| Compound | Space group | measured | Theory | CV,m at 50 K [J/(mol K)] | CV,m at 100 K [J/(mol K)] | CV,m at 200 K [J/(mol K)] | CV,m at 298 K [J/(mol K)] | CV,m at 600 K [J/(mol K)] | CV,m at 1000 K [J/(mol K)] |
|---|---|---|---|---|---|---|---|---|---|
| A-type Pr2O3 | - | heat capacity = 28.06 cal/(mol K) (hexagonal, 298 K) | r2SCAN meta-GGA | 22.0 | 52.0 | 89.0 | 105.0 | 119.0 | 122.5 |
| La2O3 | R-3c | La2O3 (P-3m1): heat capacity = 108.8 J/(mol K) (298.15 K, evaluated compilation) | r2SCAN meta-GGA | 23.5 | 57.5 | 95.0 | 109.0 | 120.5 | 123.0 |